Calculations on YNaCs₂I₆ in P2₁/c with an estimate of Ce³⁺'s light (PBEsol ΔSCF and a learned potential's force constants) yield a predicted Stokes shift ΔS of the Ce³⁺ activator of 0.12 eV and an est. emission FWHM per band (Ce³⁺ doublet, 300 K) of 133 meV. Calculations on Ga₅AgBa₇Se₁₅ in P31c with an estimate of Ce³⁺'s light (r2SCAN+U ΔSCF and a learned potential's force constants) yield a predicted Stokes shift ΔS of the Ce³⁺ activator of 0.20 eV and an est. emission FWHM per band (Ce³⁺ doublet, 300 K) of 169 meV.